Calculated properties

OsKH₂Br₈ (P1̄) by r2SCAN+rVV10 => Néel temperature 64 K, mean-field critical temperature 118 K, Weiss temperature -132 K, magnon bandwidth W 22 meV, maximum magnon velocity v_max 16 km s⁻¹, minimum spin-wave velocity 3.7 km s⁻¹
K2RaIrO4 (I-4m2) by r2SCAN => Néel temperature 6.6 K, mean-field critical temperature 15 K, Weiss temperature -45 K, magnon bandwidth W 5.0 meV, maximum magnon velocity v_max 2.7 km s⁻¹
RbMnScSe3 (Cmcm) by r2SCAN => Néel temperature 154 K, mean-field critical temperature 319 K, Weiss temperature -407 K, magnon bandwidth W 40 meV, maximum magnon velocity v_max 24 km s⁻¹
magnesium manganite (Imma) by r2SCAN+U => Néel temperature 144 K, mean-field critical temperature 208 K, Weiss temperature 36 K, magnon bandwidth W 58 meV, maximum magnon velocity v_max 5.6 km s⁻¹, minimum spin-wave velocity 2.9 km s⁻¹; vs experiment: MgMn2O4 (spinel): Néel temperature = 49 K, Curie-Weiss temperature = -500 K
AgNaF₃ (P2₁/c) by r2SCAN => Néel temperature 37 K, mean-field critical temperature 297 K, Weiss temperature -328 K
AgIrTeO6 (P-31c) by r2SCAN => Néel temperature 99 K, mean-field critical temperature 130 K, Weiss temperature -56 K, magnon bandwidth W 54 meV, maximum magnon velocity v_max 20 km s⁻¹, minimum spin-wave velocity 11 km s⁻¹
NbMnLaCaO₆ (Pc) by r2SCAN+U => Néel temperature 6.9 K, mean-field critical temperature 10 K, Weiss temperature -22 K, magnon bandwidth W 1.4 meV, maximum magnon velocity v_max 0.96 km s⁻¹, minimum spin-wave velocity 0.55 km s⁻¹
Fe₃ZrHf₂ (P4/mmm) by r2SCAN => Néel temperature 436 K, mean-field critical temperature 517 K, minimum spin-wave velocity 41 km s⁻¹
CaMg6MnO8 (P4/mmm) by r2SCAN => Néel temperature 105 K, mean-field critical temperature 254 K, Weiss temperature -264 K, magnon bandwidth W 27 meV, maximum magnon velocity v_max 12 km s⁻¹
MnTaP (Pnma) by r2SCAN => Néel temperature 721 K, mean-field critical temperature 1010 K, magnon bandwidth W 323 meV, maximum magnon velocity v_max 62 km s⁻¹; vs experiment: Néel temperature = 242 K (by electrical resistivity, the higher of two crystals, the other at 225 K)
Fe₂Sr₃TeO₉ (P3̄c1) by r2SCAN => Néel temperature 514 K, mean-field critical temperature 946 K, Weiss temperature -1010 K, magnon bandwidth W 103 meV, maximum magnon velocity v_max 35 km s⁻¹, minimum spin-wave velocity 26 km s⁻¹
orthorhombic copper germanate by r2SCAN+U+rVV10 => Néel temperature 14 K, mean-field critical temperature 46 K, Weiss temperature -68 K, magnon bandwidth W 22 meV, maximum magnon velocity v_max 6.9 km s⁻¹
MnNaAsO₄ (Pnma) by r2SCAN+U => Néel temperature 30 K, mean-field critical temperature 45 K, Weiss temperature -57 K, magnon bandwidth W 5.1 meV, maximum magnon velocity v_max 2.0 km s⁻¹, minimum spin-wave velocity 1.6 km s⁻¹
CoBaN₃ (Cmcm) by r2SCAN => Néel temperature 340 K, mean-field critical temperature 694 K, Weiss temperature 679 K, magnon bandwidth W 442 meV
TiCrGe (I4/mmm) by r2SCAN (remark: The state that began with all its spins parallel has moments of quite other sizes, and lies 281 meV per spin above this order in r2SCAN, which is far less than in the model. So its spins don't follow the model, and none of these values can be relied on) => Néel temperature 1810 K, mean-field critical temperature 2810 K, Weiss temperature -2390 K, magnon bandwidth W 563 meV, maximum magnon velocity v_max 150 km s⁻¹, minimum spin-wave velocity 120 km s⁻¹
WAgCa₂O₆ (P1) by r2SCAN => Néel temperature 34 K, mean-field critical temperature 47 K, Weiss temperature -25 K, magnon bandwidth W 28 meV, maximum magnon velocity v_max 17 km s⁻¹, minimum spin-wave velocity 3.6 km s⁻¹